Reported measurements

When CuPC2O9 (Pbca, Z = 8, diffraction) is measured, the unit cell volume is 1631 Å³.
When C10H7Br3N2O (P-1, 46 atoms per cell, 93 K, diffraction) is measured, the unit cell volume is 581.4 Å³.